| compound | symmetry | case | measured | theory | bulk modulus [GPa] |
|---|---|---|---|---|---|
| Al₂BeSiN₄ | I-42m | - | - | PET-OMat-S (machine-learned potential) | 204 |
| Ir7Hg | Fm-3m | on the lattice of Ir7In | - | r2SCAN | 339 |
| Zn₃IrNi₂La₃ | P-62m | - | - | r2SCAN | 79 |
| Sr₂CuO₆H₆ | P2₁/c | - | - | r2SCAN | 64 |
| Co3CdN | Pm-3m | - | - | r2SCAN | 200 |
| Zn₂RhLi₅ | Pbam | - | - | r2SCAN | 40 |
| Y3Zn2Al7 | R-3m | - | - | r2SCAN | 87 |
| NiTh₂C₂ | I4/mmm | - | - | r2SCAN | 138 |
| M'-TaEuO₄ | - | - | - | r2SCAN | 152 |
| C14 Laves phase TiFe2 | P63/mmc | - | bulk modulus 193 GPa (powder, energy-dispersive XRD in diamond anvil cell) | r2SCAN | 146 |
| Ge₅O₁₂H₄ | P-1 | - | - | r²SCAN+rVV10 | 175 |
| Pr3Ni4Ge4 | Immm | - | - | r2SCAN | 109 |
| Mn2TeSe3 | Pm | - | - | r²SCAN+rVV10 | 38 |
| antiperovskite SnSr₃O | Pm-3m | - | - | r2SCAN | 49 |
| Cr4Al3 | I4/mmm | - | - | r2SCAN | 108 |
| La2Zn5Ge | Cmcm | - | - | r2SCAN | 75 |
| HfCaO₃ | R3c | - | - | r2SCAN | 165 |
| Mg2Be4S3Se3 | P3m1 | - | - | PET-MAD-S 1.6 (machine-learned potential) | 69 |
| PtGeS | Pca2₁ | - | - | r²SCAN+D4 | 152 |
| Zn₄Au₃MgBa₂ | P-4m2 | - | - | r2SCAN | 56 |
| BeZnGe₂N₄ | I-4 | - | - | r²SCAN+rVV10 | 200 |
| Ga₂MoO₁₀Se₂ | Pnma | - | - | r2SCAN | 45 |
| Cr4Te3Se5 | R3 | - | - | PBEsol | 83 |
| Y2Cu3Zn | Cm | - | - | r2SCAN | 85 |